According to r2SCAN meta-GGA, monoclinic CaN (C2/m) has a calculated band gap of 0.6 eV.
At the DFT (PBE) level, cubic Li8I7Cl (Fm-3m) shows a calculated band gap of 3.8 eV.
According to PBE0, tetragonal BaLiTeF (P4/nmm) has a calculated band gap of 4.1 eV.
According to PBE0@PBE, tetragonal Ga2InN3 (I-4m2) has a calculated band gap of 2.4 eV.
At the PBE0@PBE level, tetragonal GeSi7 (P-4m2) shows a calculated band gap of 1.7 eV.
At the MS2 level, trigonal SrMg2N2 (P-3m1) shows a calculated band gap of 2.1 eV.
According to HSE06 hybrid DFT, tetragonal Mg4AlPS4 (I-4) has a calculated band gap of 3.4 eV.
According to HSE06+D3(BJ), chalcopyrite ZnSnAs2 (I-42d) has a calculated band gap of 0.7 eV. When it is measured, the band gap is 0.75 eV.